Simulation summary

At the r2SCAN level, Pt$_2$Rh$_5$Mo (space group Pbam, #55) shows an interband ε2 (3 eV) of 20 and an interband ε2 (5 eV) of 4.9. At the r2SCAN level, the silicon 2p core state in epsilon-iron monosilicide (reference: silicon, in space group 227) shows a binding energy from the Fermi level of 99.29 eV, a binding energy shift of 0.50 eV, an initial state part of the shift of 0.65 eV and a screening part of the shift of -0.15 eV. At the r2SCAN level, NbLaCa$_2$O$_6$ (space group P2$_1$/c, #14) shows a bulk modulus of 133 GPa. According to HSE06, a defect pair of substitutional Hf on the In site and a Ga vacancy in IGZO (space group P2/m, #10) (an ordered alloy) (remark: the host may rearrange around Hf_In–v_Ga(+1); Hf_In–v_Ga can rearrange into a lower defect) has a net spin moment (charge +1) of 1 μB. At the r2SCAN with HSE06 band edges level, an O interstitial in calcium orthotellurate (space group P2$_1$/c, #14) shows a transition level below conduction band (+2/+1) of 5.12 eV, a transition level above valence band (+1/0) of 1.02 eV, a transition level below conduction band (+1/0) of 4.43 eV, a transition level above valence band (0/-2) of 3.52 eV and a transition level below conduction band (0/-2) of 1.94 eV. At the r2SCAN level, ScMgNO (space group Pmma, #51) shows a lowest optical phonon at the zone centre (negative if imaginary) of 130.8 cm⁻¹, a mean lattice thermal conductivity at 300 K of 37.74 W/(m K) and a mean lattice thermal conductivity at 300 K with a single isotope of each element of 38.43 W/(m K). According to r2SCAN, a (001)-oriented surface of Ni$_4$Sc$_3$Ge$_4$ (space group Immm, #71) (ScGe$_2$-terminated, with Sc beneath) has a work function of 4.43 eV. According to Boltzmann equation in the hybrid HSE06, CoBe$_3$S$_4$ (space group I-42m, #121) (temperature: 300) has a mean width of the phonons, as a share of their frequency, at 300 K by the Boltzmann equation in HSE06 of 0.38 % and a share of the lattice thermal conductivity that is tunnelling between modes at 300 K by the Boltzmann equation in HSE06 of 0.28 %. At the r2SCAN+rVV10 level, AlGe$_2$Si$_2$As (space group P3m1, #156) shows a net moment of 0.00 μB per atom. At the r2SCAN level, zavaritskite (BiOF) (space group P4/nmm) shows a volume of 15.2 Å³ per atom. In experiments on it, the volume is 14.66 Å³/atom (diffraction). According to r2SCAN+rVV10, a Cr(110) coating on HfSiO$_4$(101) (zircon structure) (remark: this method failed a lab check: a work of adhesion's change between two substrates) has a work of separation of 1.52 J/m², a work of adhesion (at most twice the metal's surface energy) of 1.52 J/m² and a contact angle of 121 degrees. At the r2SCAN with HSE06 band edges level, Zn on Ga's site in GaF3 (space group R-3c) (remark: further charges may be stable) shows a zero phonon line (electron capture at charge 0) of 4.05 eV, a relaxation energy (electron capture at charge 0) of 1.48 eV, a mean phonon energy (electron capture at charge 0) of 73 meV, a lower bound on the Huang Rhys factor (electron capture at charge 0) of 20.4, a classical barrier to nonradiative capture (electron capture at charge 0) of 1.11 eV and an emission peak if radiative (electron capture at charge 0) of 2.57 eV. According to r2SCAN, Pt$_2$AcLiGe$_2$ (space group P-3m1, #164) has an interband ε2 (0.5 eV) of 32, an interband ε2 (0.75 eV) of 21, an interband ε2 (1 eV) of 23, an interband ε2 (1.25 eV) of 16, an interband ε2 (1.5 eV) of 12 and an interband ε2 (2 eV) of 14. At the r2SCAN with HSE06 band edges level, a Zr$_3$Ir/AlGaN$_2$(10-10) Schottky junction (remark: this method failed its lab check) shows an electron barrier of 1.30 eV and a hole barrier of 2.88 eV. According to PBEsol, a neutral La vacancy in LaMnO3 (space group Pnma) (40-atom cell, from the pure elements) has a defect formation energy of 5.90 eV. According to r2SCAN, Fe4Rh4Pd5 (space group I4/m) has an energy of formation of -0.10 eV per atom. According to HSE06+SOC, the interface of In$_x$Al$_{1-x}$Sb (x = 0.75) with In$_x$Al$_{1-x}$Sb (x = 0.9375), coherently strained to (001)-oriented In$_{0.9375}$Al$_{0.0625}$Sb has an electron barrier from the first layer into the second of -0.193 eV, a hole barrier from the first layer into the second of -0.037 eV, a calculated first layer's gap of 0.424 eV and a calculated second layer's gap of 0.193 eV. According to r2SCAN, ErLi$_3$As$_2$ (space group P-3m1, #164) (remark: 4f levels left out) has an energy above hull of 0.0 meV/atom and a density of 5.47 g/cm³. At the HSE06+SOC level, In0.25Ga0.75As/In0.3125Al0.1875Ga0.5As on In0.375Al0.625As(001) shows an electron barrier from the first layer into the second of 0.206 eV, a hole barrier from the first layer into the second of 0.139 eV, a calculated first layer's gap of 0.750 eV and a calculated second layer's gap of 1.10 eV. According to r2SCAN+rVV10 with HSE06 band edges, the I-42d MgGeAs$_2$(110)/Ia-3 La$_2$O$_3$(110) interface has a valence offset (film less substrate) of 2.45 eV and a conduction offset (film less substrate) of -0.94 eV. According to r2SCAN, CsNa3TiO4 (space group P-1) has a distance to the next valence band of 0.00 eV. At the r2SCAN level, Hf$_2$PbO$_6$ (space group Pbcn, #60) shows a bulk modulus of 171 GPa. According to r2SCAN with HSE06 band edges, Al on Zr's site in HfZr3O8 (space group P1) (site 1a at 0.53 1.0 0.5) has a zero phonon line (electron capture at charge 0) of 4.40 eV, a relaxation energy (electron capture at charge 0) of 1.20 eV, a mean phonon energy (electron capture at charge 0) of 55 meV, a lower bound on the Huang Rhys factor (electron capture at charge 0) of 22.0 and an emission peak if radiative (electron capture at charge 0) of 3.20 eV. According to revPBE, Nd$_{10}$OSe$_{14}$ (space group I4$_1$/acd, #142) (remark: 4f levels left out) has a calculated band gap of 1.49 eV. At the HSE06 level, m-hafnia shows a calculated band gap of 5.72 eV. Measurements on it find a band gap of 5.7 eV (monoclinic). At the r2SCAN level, OsPa$_2$Si$_2$ (space group Immm, #71) shows a field gradient Vzz (Si) of 1.87 ×10²¹ V/m² and a field gradient's asymmetry (Si) of 0.14. According to r2SCAN+rVV10, MgSb2Se4 (space group C2/m) (at 300 K) has a lattice thermal conductivity within one 100 nm grain (a) of 1.1 W/(m K), a lattice thermal conductivity within one 100 nm grain (b) of 3.0 W/(m K) and a lattice thermal conductivity within one 100 nm grain (c) of 0.69 W/(m K). According to PET-OMat-S (machine-learned potential), PtRh$_2$LuB (space group P4/mmm, #123) (remark: without LO-TO splitting) has a top optical phonon of 587 cm⁻¹. According to r2SCAN, WTi$_2$B$_6$ (space group P6/mmm, #191) has a field gradient Vzz (Ti) of 1.24 ×10²¹ V/m², a field gradient's asymmetry (Ti) of 0.00, a quadrupole coupling size (Ti) of 7.38 MHz, a highest NQR line (Ti) of 1.58 MHz, a field gradient Vzz (W) of 14.6 ×10²¹ V/m² and a field gradient's asymmetry (W) of 0.00. According to r2SCAN, CrRbSe$_2$ (space group R3m, #160) (at 300 K) has a lattice thermal conductivity within one 100 nm grain (a) of 4.0 W/(m K), a lattice thermal conductivity within one 100 nm grain (b) of 4.0 W/(m K) and a lattice thermal conductivity within one 100 nm grain (c) of 1.6 W/(m K). At the HSE06 level, PuAuKS$_3$ (space group Cmcm, #63) shows a calculated band gap of 1.43 eV. At the r2SCAN+rVV10 level, Bi$_2$Mg (space group Cmcm, #63) shows a plasma frequency of 5.82 eV, a rms Fermi velocity of 8.48 ×10⁵ m/s, a resistivity times mean free path of 13.9 ×10⁻¹⁶ Ω m², a lowest plasma frequency of 3.59 eV, a highest plasma frequency of 7.26 eV and a resistivity times mean free path along best axis of 9.45 ×10⁻¹⁶ Ω m².